DFT results

* GaSe(0001) (P63/mmc) on an orthorhombic InSbS3(001) substrate: r2SCAN+rVV10 ideal work of separation 0.20 J/m2, minimum interfacial distance 3.37 Å, interfacial dipole -0.08 eV
* monoclinic ScCu2Se3 (C2/m): r2SCAN L* 59, CIELAB a* -1, CIELAB b* -8, C* value in CIELAB color space 8
* ZnB12O14(OH)10 (P21/c): AM05 mean atomic volume 9.1 Å³ per atom; vs measured: volume 8.94 Å³/atom (296 K, diffraction)
* hexagonal barium chloride, at a temperature of 300 K: r2SCAN+rVV10 frequency at which the normalised accumulated lattice thermal conductivity reaches 50% 35 cm⁻¹, frequency at which the normalised accumulated lattice thermal conductivity reaches 90% 108 cm⁻¹